DFT results

crystal, symmetry, system, functional, volume [Å³/atom], measured
cyclohexasulfur (S), -, -, rev-vdW-DF2, 22.6, volume = 24.10 Å³/atom (diffraction)
Mg2Rh3As, R-3m, -, r2SCAN, 15.8, -
CsKMg2Sb2, P4mm, -, BEEF-vdW, 36.2, -
PdAu7, Fm-3m, -, r2SCAN, 17.2, -
Hg2CdSTe2, I-4m2, -, PBEsol, 31.3, -
La5Al2As, I4/mcm, -, r2SCAN, 29.5, -
Al3NPAs, P3m1, +2% uniaxial strain along [1-100], r2SCAN, 17.7, -
ZnGa2Se4, P-42m, -, PET-OMAD-S+D3(BJ) (machine-learned potential), 22.4, -
SrIn5, P6/mmm, -, r2SCAN, 27.7, -
Ti2AgAu, P2/m, 2/2 superlattice, r2SCAN, 17.0, -
InZr5S8, Cm, -, r2SCAN, 22.3, -
ScAgHfS4, Imma, [010] axis strained uniaxially by -2%, r2SCAN, 21.7, -
Ba2YO3Cl, P4/nmm, -, r2SCAN, 20.5, -
CsBa2NpI8, P2/m, -, r²SCAN+U, 54.3, -
V3Te, Pm-3n, -, r2SCAN, 14.6, -
La2Pd4Ga5, Fmmm, -, r2SCAN, 19.2, -